Computed values

the Al (100) (Fm-3m)/Ti2GaN (10-11) (P6_3/mmc) interface was studied in r2SCAN+rVV10, where its work of separation equals 2.53 J/m², its shortest distance across equals 2.07 Å and its contact potential equals 0.408 eV. Within DFT (r2SCAN), Al3Ga4AuBa2 (P-4m2) is found to have a states at the Fermi level per eV per atom of its element (Ba 5d) of 0.36, a states at the Fermi level per eV per atom of its element (Au 5d) of 0.12, a states at the Fermi level per eV per atom of its element (Ga 4s) of 0.050, a states at the Fermi level per eV per atom of its element (Ga 4p) of 0.35 and a states at the Fermi level per eV per atom of its element (Al 3p) of 0.22. Within DFT (r2SCAN), Rh2Cd5 (Pbam) is found to have a volume of 18.9 Å³/atom. MoTeS (R3m) was studied in r2SCAN+rVV10, where its elastic constant (C11) equals 176 GPa, its elastic constant (C12) equals 42.8 GPa, its elastic constant (C13) equals 15.7 GPa, its elastic constant (C33) equals 50.5 GPa, its elastic constant (C44) equals 20.0 GPa and its elastic constant (C14) equals 4.9 GPa. Within DFT (r2SCAN), WC-type VN (P-6m2) is found to have a tensile strain at the peak stress of 32 % and an ideal tensile strength along c of 132.9 GPa. Fe3V (Pm-3n) was studied in PET-OMat-S (machine-learned potential), where its formation energy equals -0.06 eV/atom. When C8H6Br4 (P-1) is measured, the volume is 15.02 Å³/atom (297 K, diffraction). C8H6Br4 (P-1) was studied in r2SCAN+rVV10, where its volume equals 14.2 Å³/atom. Within r2SCAN+U, Np2SrBaO6 (Cmmm) is found to have a calculated least direct gap of 2.35 eV and a calculated band gap with spin-orbit coupling of 2.11 eV. Within r2SCAN+rVV10, Ta4S9 (R3m) is found to have an exfoliation energy of 14.3 meV/Å². La8CoRh2Pd (P2/m) was studied in DFT (r2SCAN), where its electrons per atom (filled shells, La 5d) equals 2.1, its band centre from the Fermi level (filled shells, La 5d) equals -1.64 eV, its electrons per atom (filled shells, La 4f) equals 0.2, its band centre from the Fermi level (filled shells, La 4f) equals -1.91 eV, its electrons per atom (filled shells, Co 3d) equals 7.9 and its band centre from the Fermi level (filled shells, Co 3d) equals -1.77 eV. GaScSe2O6F2 (Pm) was studied in OFR2, where its mean electron effective mass equals 0.71 m_e. Within r2SCAN+U, VB2O4 (C2/c) is found to have a mean Bader charge (V) of 1.53 e, a mean Bader charge (B) of 2.43 e and a mean Bader charge (O) of -1.60 e.